DFT results

crystal & space group & case & expt. & functional & result \\
\hline
MnLiP & R-3m, #166 & - & - & r²SCAN & average volume per atom 16 A^3/atom \\
zincblende copper(I) iodide(100) slab & - & - & CuI (F-43m): surface ionisation energy 5.2 eV, surface electron affinity 3 eV & HSE06, with the vacuum from r²SCAN+rVV10 & surface IP_HSE06 5.95 eV; E$_{vac}$ − E$_{CBM}$ (HSE06, most stable face) 3.21 eV \\
Zn$_{2}$CaN$_{2}$ & P-3m1, #164 & - & band gap 1.8 eV (trigonal P-3m1, powder, 300 K, diffuse reflectance) & HSE06 & computed direct band gap 1.86 eV; D$_{calc}$ 5.36 g/cc; E$_{hull}$ (compound itself excluded from the hull) -52 meV/atom \\
Li$_{5}$ON & R-3m, #166 & - & - & HSE06 & computed band-gap energy 3.3 eV \\
MgPb$_{2}$TeO$_{6}$ & Fm-3m, #225 & - & volume 12.79 Å³/atom (diffraction) & r²SCAN & average volume per atom 13 A^3/atom \\
CaAlSiH & P3m1 & -2% biaxial strain in the (0001) plane & - & PBEsol & strain along the (0001) plane normal 1.980 % \\
MgH$_{2}$ (magnesium hydride) & Pa-3, #205 & - & MgH2 (P42/mnm): cohesive energy 658.3 kJ/mol (298.15 K, atomisation enthalpy at 298 K); MgH2 (tetragonal, P42/mnm): density 1.45 g/cm³ (298 K) & r²SCAN+rVV10 & D$_{calc}$ 1.60 g/cc; E$_{hull}$ (compound itself excluded from the hull) 33 meV/atom; E$_{coh}$ 2.41 eV/atom \\
MoWTaN & P4/nmm, #129 & - & - & PBE & net magnetic moment μ 0.0 Bohr magnetons per atom \\
NbRuRhCu & P4mm & - & - & PBEsol & computed band-gap energy 0.0 eV \\
TaRuP & F-43m & - & - & HSE06 & computed band-gap energy 1.2 eV \\
Rb$_{2}$GeBr$_{2}$Cl$_{2}$ & Fmm2, #42 & - & - & r²SCAN & clamped-ion dielectric permittivity ε(∞) 3.67 \\
InScO$_{3}$ & R3c, #161 & - & - & r²SCAN & D$_{calc}$ 5.64 g/cc; E$_{hull}$ (compound itself excluded from the hull) 48 meV/atom; E$_{coh}$ 5.80 eV/atom \\
La3Ga2AlH18 & P-3 & - & - & r²SCAN & D$_{calc}$ 4.30 g/cc \\
Ba(BF4)2 & C2/m & - & - & r²SCAN & D$_{calc}$ 3.72 g/cc; E$_{coh}$ 5.45 eV/atom \\
Sn$_{3}$Li$_{7}$ & P2$_{1}$/m, #11 & - & volume 18.36 Å³/atom (diffraction) & r²SCAN & average volume per atom 18 A^3/atom \\
GaAs:Zn ([Zn] = 10^18.96 cm⁻³, growth temperature 900 °C, anion share 0.45) & - & - & - & VASP (PBEsol) & log₁₀ of the hole density in cm⁻³ 18.96; acceptor ionization energy E$_{A}$ 0.0212 eV; log₁₀(compensating charge density/cm⁻³) 14.17; dopant supersaturation -0.854 eV \\